## Al (Fm-3m), -3.6% uniaxial strain along [111]
PBEsol results
remark: doubtful: the k-mesh, or the interpolation on it, may be too coarse
average volume per atom: 15.8 Å3/atom
experiment: unstrained Al (Fm-3m): volume 16.60 Å³/atom (diffraction)

## Ba2Ni2Al (C2/c)
r²SCAN results
average volume per atom: 26.2 Å3/atom

## Sc$_{2}$AuZn$_{16}$ intermetallic (R3m)
r²SCAN results
average volume per atom: 15.1 Å3/atom

## Mg$_{5}$Al$_{9}$ intermetallic (R-3m)
r²SCAN results
average volume per atom: 19.0 Å3/atom

## CoMoF7 (P21/c)
r²SCAN+U+rVV10 results
average volume per atom: 13.5 Å3/atom

## MgMnTeO$_{6}$ (P312), at 8 GPa
r²SCAN results
remark: not the ground state
average volume per atom: 10.2 Å3/atom

## yttrium scandium phosphide (YSc$_{3}$P$_{4}$) (Cmmm)
r²SCAN results
average volume per atom: 19.9 Å3/atom

## rhodium tin germanide (Rh$_{3}$SnGe$_{2}$) (P-62m), no spin
r²SCAN results
average volume per atom: 17.1 Å3/atom